Calculations on La8Al2Si (C2/m) with r²SCAN yield an atomic volume of 31.0 Å3/atom.
Calculations on Cs₄Na₄PoTe₃ (I4mm, no. 107) with r²SCAN yield an atomic volume of 41.3 Å3/atom.
Calculations on MnPt6Cu5 (Cmmm) with r²SCAN yield an atomic volume of 13.7 Å3/atom.
Calculations on BiAlTeCl₄ (I-4, no. 82) with r²SCAN+rVV10 yield an atomic volume of 30.5 Å3/atom. Experimentally, it has a volume of 30.81 Å³/atom (diffraction).
With PET-OMat-S (machine-learned potential), we obtain for Au₁₅AgSn₄ (P4/mmm, no. 123) an atomic volume of 19.3 Å3/atom.
Calculations on W₂Mo₈AlNi (P-1, no. 2) with PET-OMat-S (machine-learned potential) yield an atomic volume of 15.4 Å3/atom.
Calculations on Sr2OIBr (Ima2) with PBEsol yield an atomic volume of 28.8 Å3/atom.
Calculations on antiperovskite Cr₃GaN with PBEsol yield an atomic volume of 10.8 Å3/atom.
Calculations on C₄H₆N₇NaO₂ (P2₁/c, no. 14) with r²SCAN+rVV10 yield an atomic volume of 9.4 Å3/atom. In experiments on C4H6N7NaO2 (P21/c), the volume is 9.84 Å³/atom (163 K, diffraction).
Calculations on Nb₃Pd (Pm-3n, no. 223) with r²SCAN yield an atomic volume of 17.3 Å3/atom.
Calculations on Ru2FeAl (Fm-3m) (-1.6% biaxial strain in the (110) plane) with PBEsol (remark: not the ground state) yield an atomic volume of 12.6 Å3/atom.
With r²SCAN, we obtain for Ca₆La₂NiMn₃Ge₄O₂₄ (R-3, no. 148) an atomic volume of 10.7 Å3/atom.
Calculations on rock-salt PbTe with PET-MAD-S 1.6 (machine-learned potential) yield an atomic volume of 35.1 Å3/atom. In the lab, it shows a volume of 33.60 Å³/atom (diffraction).
With r²SCAN, we obtain for Y₂LuAlO₆ (R-3, no. 148) (-2% biaxial strain parallel to (10-10)) an atomic volume of 11.7 Å3/atom.
With r²SCAN, we obtain for FeP₄ (P2₁/c, no. 14) an atomic volume of 14.3 Å3/atom. As measured, FeP4 (C2221) has a volume of 14.13 Å³/atom (diffraction).
With r²SCAN+rVV10, we obtain for In₂S₅ (Cc, no. 9) an atomic volume of 23.6 Å3/atom.
Calculations on Ru₈Ir (I4/mmm, no. 139) with r²SCAN yield an atomic volume of 14.2 Å3/atom.
Calculations on GaAl₂P₃ (I-4m2, no. 119) (-2% biaxial strain parallel to (001)) with PET-MAD-S 1.6+D3(BJ) (machine-learned potential) yield an atomic volume of 19.7 Å3/atom.
With r²SCAN+U+rVV10, we obtain for Cu₂NiTeO₆ (Ibca, no. 73) an atomic volume of 10.8 Å3/atom.
Calculations on MnTiF₆ (P-1, no. 2) with CHGNet 0.3.0 (machine-learned potential) yield an atomic volume of 15.4 Å3/atom.
With HSE06+D3, we obtain for Mg₂PoTe (I-42d, no. 122) an atomic volume of 33.5 Å3/atom.
With PET-OMat-S (machine-learned potential), we obtain for Sc₂C (P-3m1, no. 164) (+0.5% biaxial strain parallel to (0001)) an atomic volume of 18.2 Å3/atom.
Calculations on RuCo2Ag (P3m1) (at 3 GPa) with PBEsol yield an atomic volume of 12.6 Å3/atom.
With HSE06, we obtain for Ba₆MoWO₁₂ (R-3, no. 148) (+1% biaxial strain parallel to (10-10)) an atomic volume of 18.5 Å3/atom.
With LDA, we obtain for B1 ScP an atomic volume of 17.7 Å3/atom. In experiments on ScP (Fm-3m), the volume is 18.74 Å³/atom (diffraction).
Calculations on KCoF₃ (P4/mmm, no. 123) with r²SCAN yield an atomic volume of 13.1 Å3/atom. In experiments on KCoF3 (Pm-3m), the volume is 13.49 Å³/atom (diffraction).
With PBEsol+D3(BJ), we obtain for Ca₃STe₂ (I4/mmm, no. 139) an atomic volume of 27.1 Å3/atom.
Calculations on MgYCuAs2 (Cm) with HSE06 yield an atomic volume of 20.7 Å3/atom.
Calculations on Ba₂CN₂BrI (Cm, no. 8) (external pressure of 3 GPa) with SOGGA yield an atomic volume of 24.9 Å3/atom.
Calculations on UCoAs₂ (P4/nmm, no. 129) with r²SCAN yield an atomic volume of 18.1 Å3/atom. Experiment gives UCoAs2 (P4/nmm) a volume of 17.95 Å³/atom (diffraction).
Calculations on YScN2 (C2) (-2% biaxial strain in the (010) plane) with PBEsol yield an atomic volume of 12.4 Å3/atom.
Calculations on Fe₃AlTe₂ (P6₃/mmc, no. 194) with r²SCAN yield an atomic volume of 20.7 Å3/atom.